crystal; space group; method; result; experiment
CsEuAsS₃; P2₁/c, monoclinic; HSE06; computed min. direct gap 2.10 eV; band gap = 2.0 eV
Ni₄TiGeO₈; F4̄3m, cubic; HSE06; "computed min. direct gap 4.24 eV; mass per unit volume 5.65 g/cc; energy relative to competing phases 1 meV/atom"; -
YCoB₂; Pnma, orthorhombic; HSE06; computed min. direct gap 0.90 eV; -
Ba₂SnTe₃; C2/c, monoclinic; HSE06; "computed min. direct gap 2.28 eV; bandgap calculated with spin–orbit coupling (SOC) 2.16 eV; computed smallest direct gap including spin–orbit coupling (SOC) 2.18 eV"; -
wurtz-stannite Ag₂MnSnS₄; -; HSE06; "computed min. direct gap 1.78 eV; bandgap calculated with spin–orbit coupling (SOC) 1.78 eV; mass per unit volume 4.47 g/cc; energy relative to competing phases -16 meV/atom"; "density = 4.574 g/cm³ (agmantinite, orthorhombic, natural mineral, from X-ray cell); Ag2MnSnS4 (monoclinic): band gap = 2.0 eV"
Cr₂TiO₈; C2/m, monoclinic; HSE06; computed min. direct gap 2.76 eV; -
AgTaO₃; R3̄c, rhombohedral; HSE06; "computed min. direct gap 3.52 eV; bandgap calculated with spin–orbit coupling (SOC) 3.37 eV; computed smallest direct gap including spin–orbit coupling (SOC) 3.39 eV"; -
NiTcBr₆; P3̄1m, trigonal; HSE06; computed min. direct gap 2.48 eV; -